DFT results

* In$_2$AlGaTe$_4$ in I-42m: DFT (LDA) lowest zone-center optical phonon frequency (negative if imaginary) -28.63 cm⁻¹
* Zr$_3$Zn$_3$N(100) surface in Fd-3m, top layer Zr, then 2 Zn: DFT (r2SCAN) work function 3.80 eV
* Cs$_2$PbUS$_4$ in P2/m: hybrid DFT (HSE06) calculated VBM–CBM gap 2.42 eV
* Ti$_4$WGa$_3$ in I4/mmm: DFT (r2SCAN) 3d-projected local density of states at the Fermi level per eV per titanium atom 1.01, 5d-projected local density of states at the Fermi level per eV per tungsten atom 0.16, 4s-projected local density of states at the Fermi level per eV per gallium atom 0.006, 4p-projected local density of states at the Fermi level per eV per gallium atom 0.11
* Fr2Rb2Cu3AgTe4 in Cm: PET-MAD-S 1.6 (machine-learned potential) Voigt–Reuss–Hill shear modulus 15.65 GPa, Young's modulus (Voigt–Reuss–Hill average) 39.45 GPa, highest phonon frequency at q = 0 for the cell used in the calculation 187.7 cm⁻¹, energy relative to the composition-weighted average of FrRbAg$_2$Te$_2$ and FrRbCu$_2$Te$_2$ in their P-3m1 forms 10.06 meV/atom, VRH Poisson's ratio 0.261, polycrystalline longitudinal elastic wave velocity v$_l$ 2.880 km s⁻¹
* Rh$_2$Ir$_2$Pt in P-3m1: DFT (r2SCAN) plasma frequency ω$_p$ 7.49 eV, Fermi velocity v$_F$ (rms) 4.50 ×10⁵ m/s, product of resistivity and mean free path 4.33 ×10⁻¹⁶ Ω m², plasma frequency along the direction where it is lowest 6.39 eV, largest intraband plasma frequency 7.98 eV, figure of merit ρλ along the optimal transport axis 3.98 ×10⁻¹⁶ Ω m²
* LaCoNiAs$_2$ in P4/nmm: DFT (r2SCAN) volume-specific absorption cross-section σ$_{abs}$/V of a small sphere in H₂O (400–700 nm) 15 μm²/μm³, volume-specific absorption cross-section σ$_{abs}$/V of a small sphere in H₂O (700–1350 nm) 7.7 μm²/μm³
* BaLa$_2$Se$_4$(100) surface in I-42d, same orientation, cut at a different position: DFT (r2SCAN) (remark: may be polar) surface energy per unit area 0.78 J/m²
* Co$_9$Cu$_5$ in Amm2, biaxially strained by +1.2% in the (001) plane: SevenNet-0 (machine-learned potential) atomic volume 11.3 Å^3/atom
* CaMg$_4$Ga$_2$ in P4$_2$/mnm: DFT (r2SCAN) Ga 4s PDOS per atom integrated over occupied states 1.7, occupied Ga 4s band centre relative to E$_F$ -6.24 eV, Ga 4p PDOS per atom integrated over occupied states 3.8, occupied Ga 4p band centre relative to E$_F$ -1.92 eV
* corundum-type Mg$_4$Ta$_2$O$_9$ in P-3c1, P-3c1-type order, 50% pairs of dissimilar atoms: DFT (PBEsol) lattice constant a 5.159 Å, c-axis lattice parameter 14.01 Å, volumetric mass density 6.201 g/cm³, average nearest-neighbour interatomic distance 1.968 Å [measured: Mg4Ta2O9 (P-3c1): a = 5.163, c = 14.035 Å (single crystal, single-crystal X-ray diffraction)]
* ZnGe$_5$As$_2$ in P-4m2: r2SCANh calculated lowest direct bandgap 0.16 eV, volumetric mass density 5.32 g/cm³, signed distance to the hull of all other phases (positive above) 20 meV/atom